First-principles data

| formula | space group | case | functional | remark | result | experiment |
|---|---|---|---|---|---|---|
| intermetallic BaNiIn4 | Cmcm, no. 63 | - | r2SCAN | - | width of the hyperbolic region 0.00 eV; interband ε_2 averaged over 800–2500 nm 48 | - |
| molybdenum trioxide-II | - | (001) biaxial strain, ε = +4.5% | LDA | - | softest optical mode frequency at q = 0 (negative if unstable) 104.6 cm-1 | - |
| potassium neptunium plutonium sulfide (K2NpPuS4) | P2/m, no. 10 | - | r2SCAN+rVV10 | - | size of the spin moment per neptunium atom with spin-orbit interaction included 3.50 μ_B; size of the spin moment per plutonium atom with spin-orbit interaction included 4.61 μ_B; spin contribution to the total magnetic moment with SOC 8.73 μB per formula unit | - |
| In2AlP3 | I-4m2 | - | r2SCAN | signs depend on the cell's orientation | electronic EO coefficient r51^el -2.19 pm/V; electronic EO coefficient r13^el -2.20 pm/V | - |
| Y8CN3S3 | R-3m, no. 166 | - | r2SCAN | - | ΔE_f -1.79 eV atom⁻¹ | - |
| NiSi2(111) on TaS2(0001) | - | - | r2SCAN+rVV10 | - | ideal work of separation (W_sep) 0.847 J/m2; minimum interfacial distance 2.37 Å; ΔΦ (NiSi2 relative to TaS2) -1.41 eV | - |
| Sn5Ge2Si3 | Imm2, no. 44 | - | LDA | - | density of electronic states g(E) within roughly 0.2 eV on either side of the Fermi level 0.083 states/eV per atom | - |
| Tl2HgGeTe4 | I-42m, no. 121 | hole carriers | HSE06 + SOC | - | max. power factor/τ (T = 300 K) 3.6 ×10¹⁰ W/(m K² s); max. power factor/τ (T = 600 K) 10 ×10¹⁰ W/(m K² s); max. power factor/τ (T = 900 K) 18 ×10¹⁰ W/(m K² s) | - |
| ScIn3GaN5 | Imm2 | Ge substituting for In (site 1 of 3), 1 in 15 | r2SCAN | - | substitution energy E_sub -0.08 eV | - |
| barium tin sulfide (BaSnS2) | P21/c, no. 14 | for T = 300 K | r2SCAN+rVV10 | - | median group velocity of heat-carrying phonons along the direction of lowest thermal conductivity 0.95 km/s; κ-weighted median phonon lifetime for transport along the least conductive direction 9.4 ps | - |
| intermetallic ZrCoPtZn | F-43m, no. 216 | - | r2SCAN | - | calculated band gap with SOC 0.00 eV | - |
| LaMgPd6 | P4/mmm | - | r2SCAN | - | lightness in the CIE L*a*b* color space 75; redness (a*) 1; CIELAB yellow-blue coordinate b* -5; chroma C* 5 | - |
| Ca2ZnAsP | P21/m, no. 11 | - | r2SCAN shifted to the HSE06 gap | - | calculated absorption edge offset above E_g 0.92 eV; direct absorption edge (α = 10 μm⁻¹) 2.33 eV; direct absorption coefficient at 589 nm 1.3 per μm; limiting efficiency of a 0.5-micrometre-thick solar cell based on the direct absorption spectrum 15.1 % | - |
| intermetallic CaMgBi | P4/nmm, no. 129 | - | r2SCAN+rVV10 | - | V/N 28.4 Å³ per atom | - |
| intermetallic HfMn4Al | F-43m, no. 216 | - | r2SCAN | - | mean Hf Bader volume 14.7 Å3; mean Mn Bader volume 14.5 Å3; mean Al Bader volume 13.5 Å3 | - |
| intermetallic Cs5PtAu2 | Pbam, no. 55 | - | r2SCAN | - | Cs–Pt nearest-neighbor distance 3.31 Å; Cs–Au nearest-neighbor distance 3.69 Å | - |
| Zn4SSe2Te | R3m | - | HSE06 | - | electron band mass 0.15 m_0 | - |
| sodium neptunium fluoride (NaNpF4) | I41/amd, no. 141 | - | r2SCAN | - | crystal binding energy relative to isolated atoms 5.25 eV atom⁻¹; ρ 6.35 g/cm3; formation energy E_f calculated with spin–orbit coupling (SOC) -3.710 eV atom⁻¹ | - |
| Fm-3m Pt(110) on F-43m InSb(110) | - | - | r2SCAN+rVV10 with HSE06 band edges | this method failed a lab check: a barrier's change between two metals on one substrate | Φ_Bn -0.152 eV; Φ_Bp 0.240 eV | - |
| SrPb2Br5Cl | Cm, no. 8 | - | PBEsol | - | softest optical mode frequency at q = 0 (negative if unstable) 15.95 cm-1; ε_∞ (isotropic average) 4.297; direction-averaged n(0) 2.073 | - |
| C7H15NaO7Te | P21, no. 4 | - | r2SCAN+rVV10 | - | ratio of bulk to shear moduli (K/G) 1.90; longitudinal acoustic velocity 3.95 km/s; transverse wave speed c_T 2.20 km/s; average sound velocity 2.45 km/s; Debye temperature (Θ_D) 349 K; κ_ph,min 1.1 W/m-K | - |
| intermetallic ScPtGa | P-62m, no. 189 | - | PBEsol | - | softest optical mode frequency at q = 0 (negative if unstable) 90.03 cm-1 | - |
| CaTe(100) on a Ca4Sb2O(001) substrate | - | - | r2SCAN+rVV10 with HSE06 band edges | - | band offset VBM(CaTe) − VBM(Ca4Sb2O) -0.481 eV; band offset CBM(CaTe) − CBM(Ca4Sb2O) 0.179 eV | - |
| L10 AgAu | P4/mmm, no. 123 | - | PBEsol + SOC | - | ħω_p,a 8.0 eV; c-axis plasma frequency 8.2 eV | Au0.5Ag0.5 (alloy, Fm-3m): plasma energy 9.02 eV (film, Drude term of a Drude plus two-critical-point model) |